At the r2SCAN level, Sc2(CN2)3 (scandium carbodiimide) in C2/m, monoclinic shows a distance to the next valence band of 0.58 eV. According to r²SCAN+U shifted to the HSE06 gap, Mg30NbVO32 in P4/mmm, tetragonal has a computed onset above band gap of 1.99 eV, an onset of direct absorption at 10 per μm of 6.58 eV, a direct absorption at 589 nm of 0.00 per μm and an efficiency of an ideal solar cell 0.5 μm thick by direct absorption of 0.2 %. According to r2SCAN, Y2NiPd in P21/m, monoclinic has an elastic constant (C46) of 2.1 GPa. According to r²SCAN+rVV10, a Cmcm CaAg(001)/Cmc21 Bi2SiO5(100) junction has a shortest distance across of 2.18 Å and an interface dipole of -0.35 eV. At the HSE06 level, CuBr3 in R-3m, rhombohedral shows a lowest optical phonon at the zone centre (negative if imaginary) of -68.78 cm⁻¹. In experiments on unstrained Nb3Au2 (I4/mmm), the volume is 17.34 Å³/atom (diffraction). At the PBEsol level, Nb3Au2 in I4/mmm (+0.5% biaxial strain in the (001) plane) shows a volume of 17.3 Å³/atom. At the r²SCAN+rVV10 level, CsLaS2 in R-3m, rhombohedral shows a volume of 32.3 Å³/atom. Experiment gives CdSe (P63mc) at ambient pressure a band gap of 1.7 eV (bulk). According to r2SCAN, wurtzite CdSe in P63mc (at 2 GPa) has a computed smallest direct gap of 1.171 eV. According to PBEsol, Sr3AlO4F in I4/mcm, tetragonal (remark: doubtful) has a hole mass (harmonic mean over directions) of 1.867 m_e. At the r²SCAN+rVV10 level, C11H15N5O2 in P-1, triclinic shows an electron mass (at 18° from a) of 10 m_e and an electron mass (at 17° from the normal to the ab plane) of 30 m_e. At the r²SCAN+rVV10 level, Fr2OsBr6 in Fm-3m shows an energy above hull of 0.0 meV/atom, a density of 6.02 g/cm³ and a formation energy with spin-orbit coupling of -1.115 eV/atom. According to r2SCAN, YPb3 in Pm-3m, cubic (constrained to the CaPb3 lattice) has a mean distance to the nearest neighbour of 3.480 Å and a mean distance from the Y site to its 12 nearest neighbours of 3.480 Å. According to r²SCAN+rVV10 shifted to the HSE06 gap, C4H8Cl4O2Te in Cmcm has a refractive index at long wavelengths of 1.88, an electronic permittivity of 3.53, a refractive index at 589 nm of 1.94, a birefringence at long wavelengths of 0.192, a birefringence at 589 nm of 0.216 and a Abbe number of 18. At the LDA level, an ultrathin sheet of Ca2HgBr6 in C2/m, monoclinic (2-layer) shows a surface electron affinity of 5.34 eV. According to PBEsol, InGa3P3As in Amm2, orthorhombic (-0.5% uniaxial strain parallel to [001]) has a lowest optical phonon at the zone centre (negative if imaginary) of 56.78 cm⁻¹. At the r2SCAN level, SrHfZr2N4 in R3m, rhombohedral shows a mean Bader basin volume (Sr) of 15.8 Å³, a mean Bader basin volume (Hf) of 11.0 Å³, a mean Bader basin volume (Zr) of 11.5 Å³ and a mean Bader basin volume (N) of 13.7 Å³. According to PBEsol+SOC, CrMnAl2 in P4mm, tetragonal has a computed band gap of 0.00 eV. According to r2SCAN, nitrogen at the oxygen position next to a vacant oxygen site in InGaZnO4 (indium gallium zinc oxide) in P2/m, monoclinic (chemically ordered alloy) has a metastable transition level above valence band (+3/+2) of -0.82 eV, a metastable transition level above valence band (+1/0) of 1.95 eV and a metastable transition level above valence band (0/-1) of 1.83 eV. At the r2SCAN level, the 193Ir Mössbauer spectrum of FeIr3Zn2 in Cmmm, orthorhombic shows a mean isomer shift against Ir metal of -0.70 mm/s. At the LDA level, Fe3Al2Si4 in Cmcm, orthorhombic shows a spin moment of Fe of 0.00 μB. At the r2SCAN level, rhombohedral barium cerium oxide shows a gap slope with pressure of 11.4 meV/GPa, a computed gap slope with log volume of -1.34 eV, a computed least direct gap slope with log volume of -1.34 eV and a hydrostatic bulk modulus of 118 GPa. At the r²SCAN with HSE06 band edges level, aluminum at the germanium position in Be2SnGeP4 in I-4, tetragonal shows a transition level above valence band (0/-1) of 0.04 eV and a transition level below conduction band (0/-1) of 1.59 eV. At the r²SCAN+rVV10 level, Ta4Pt3S16 in C2/m shows a layer thickness between outermost nuclei of 3.62 Å, a layer spacing in the crystal of 5.88 Å and a shortest contact between layers of 3.35 Å. At the r2SCAN level, CsSbO(OH)4 in P-1 shows a highest phonon frequency of 3700 cm-1, a highest longitudinal phonon frequency at gamma of 3700 cm-1, a mean phonon frequency of 821 cm-1, a Debye temperature of the mean phonon frequency of 1576 K, a widest phonon gap of 2149 cm-1 and a zero point energy of 152.8 meV/atom.